Calculated properties

| Crystal | Space group | System | Method | Remark | Result | experiment |
|---|---|---|---|---|---|---|
| monoclinic CoAsO4 | C2/m | - | r2SCAN+rVV10 | - | compression modulus 92 GPa | - |
| monoclinic Ca3Al2P4 (calcium aluminum phosphide) | C2/c | - | r2SCAN | - | average Ca vibrational frequency ωav 167 cm⁻¹; average Al vibrational frequency ωav 301 cm⁻¹; average P vibrational frequency ωav 255 cm⁻¹ | - |
| monoclinic ZrO2 | - | C_i diffusion, 4+ charge state | r2SCAN | - | migration energy (Em) parallel to [0 0 1] 0.80 eV; upper-bound migration energy Em parallel to the (1 0 0) plane 1.45 eV; upper bound on the 3D migration barrier 3.23 eV | - |
| NbRu2Cu | P4/mmm | - | HISS | - | density of states N(E) averaged over approximately EF ± 0.2 eV 0.476 states/eV per atom; mean Fermi speed 5.610 10⁵ m/s | - |
| rhombohedral Sr6Ga5N (strontium gallium nitride) | R-3c | (10-11)-oriented surface, top layer Ga, then Sr, SrGa (out of Sr2Ga) and Sr | r2SCAN | - | work function Φ 2.66 eV | - |
| PrNdPm2N4 | P2/m | - | r2SCAN | - | Pm–N nearest-neighbor distance 2.56 Å; Nd–N nearest-neighbor distance 2.58 Å; Pr–N nearest-neighbor distance 2.59 Å | - |
| orthorhombic Rb3Cu2Cl7 (rubidium copper chloride) | Ccce | - | HSE06 | - | computed lowest direct bandgap 2.44 eV | - |
| weberite GaCuNa2F7 | - | - | r2SCAN+U | - | maximum sphere-projected spin moment 0.82 Bohr magnetons; mean spin-splitting energy over the uppermost 1 eV of the occupied bands 0.013 eV; average spin splitting within 1 eV above the conduction band minimum 0.015 eV; energy of the most stable non-altermagnetic spin configuration with respect to the most stable altermagnetic one 0.0 meV per magnetic atom | - |
| orthorhombic La4Cu2O9 (lanthanum copper oxide) | Pbcn | (211)-oriented surface | r2SCAN+U | - | E_surf 1.13 J/m² | - |
| Cs5AuBi2 | R-3m | - | r2SCAN+rVV10 | - | Au–Bi nearest-neighbor distance 2.73 Å; Cs–Au nearest-neighbor distance 3.82 Å; Cs–Bi nearest-neighbor distance 3.83 Å; dNN(Cs–Cs) 4.03 Å | - |
| LiAg4F7 | P1 | - | r2SCAN | - | avg. Bader vol. (Li) 3.2 Å3; avg. Bader vol. (Ag) 16.2 Å3; avg. Bader vol. (F) 12.8 Å3 | - |
| orthorhombic K3YB2O6 | Pnnm | - | r2SCAN | - | B rms displacement from equilibrium along a, ⟨u_a²⟩^(1/2), at 298 K 0.103 Å; rms displacement of B along the b axis at 298 K 0.086 Å; rms displacement of B along c at 298 K 0.079 Å; O rms displacement from equilibrium along a, ⟨u_a²⟩^(1/2), at 298 K 0.160 Å; rms displacement of O along the b axis at 298 K 0.104 Å; rms displacement of O along c at 298 K 0.091 Å | - |
| TiVSe4 | C2/m | - | r2SCAN+rVV10 | - | avg. Bader vol. (Ti) 9.4 Å3; avg. Bader vol. (V) 9.9 Å3; avg. Bader vol. (Se) 27.0 Å3 | - |
| monoclinic La2N2S | C2/c | - | r2SCAN+SOC | - | r²SCAN bandgap including SOC 0.81 eV | - |
| monoclinic Ag3HfF7 (silver hafnium fluoride) | Cm | - | HSE06 | - | electronic dielectric constant 2.69; refractive index (RI) 1.64; birefringence δ 0.028; reflectivity below the band gap 0.059; electronic dipole polarizability 13.6 Å³ per formula unit | - |
| K2Al(SO4)F3 | Pbcn | - | r2SCAN+SOC | - | spin splitting of the valence band 0.00 meV; valence-band linear Rashba/Dresselhaus spin-splitting coefficient 0.00 eV Å; spin splitting of the conduction band 0.00 meV; CB spin-splitting coefficient α 0.00 eV Å | - |
| monoclinic LiMnF4 (lithium manganese fluoride) | C2/m | - | r2SCAN+U | the crystal is unstable | reaction energy for F2 evolution 4.75 eV per molecule | - |
| K2SnCl6 | P-3m1 | - | SOGGA | - | mean atomic volume 28.1 Å^3/atom | K2SnCl6 (P4/mnc): volume = 27.61 Å³/atom (diffraction) |
| Sc6Sn2O | Fm-3m | - | r2SCAN | - | ωp 2.61 eV; RMS Fermi velocity 3.16 ×10⁵ m/s; electrical resistivity times electron MFP 23.7 ×10⁻¹⁶ Ω m²; spin polarization of the current -20 % | - |
| tetragonal ScTaIr6 intermetallic | P4/mmm | - | r2SCAN | - | unscreened Drude ħω_p 5.73 eV; minimum unscreened ħω_p over polarizations 5.67 eV; lowest plasmon excitation energy 13.89 eV; total solar absorptance of an opaque surface 40 %; T_vis of a 10 nm film 18 %; energy width ΔE of the hyperbolic window 0.00 eV | - |
| monoclinic Ge5Se7 | C2/m | uniaxial strain ∥ [100]: +3%, transverse dimensions constant | LDA | doubtful | density of states N(E) averaged over approximately EF ± 0.4 eV 0.329 states/eV per atom | - |
| tetragonal LaMgGe (lanthanum magnesium germanide) | P4/nmm | - | r2SCAN | - | reflectance at a wavelength of 450 nm 54 %; reflectance at a wavelength of 550 nm 51 %; reflectance at a wavelength of 633 nm 52 %; reflectance at a wavelength of 650 nm 51 % | - |
| Ag2Au | C2/m | - | r2SCAN | - | interband part of Im ε(ω) at a photon energy of 3 eV 4.5; interband part of Im ε(ω) at a photon energy of 5 eV 4.0 | - |
| monoclinic Rb3Y2BiSe6 (rubidium yttrium bismuth selenide) | C2/m | - | r2SCAN shifted to the HSE06 gap+SOC | - | energy at which direct absorption first reaches 1 per micrometre 2.77 eV; computed energy difference ΔE (absorption onset minus band gap) 0.03 eV; energy at which direct absorption first reaches 10 per micrometre 2.78 eV; α_dir(589 nm) 0.00 per μm; η_max of an ideal 0.5 μm thick solar cell (direct transitions only) 7.5 % | - |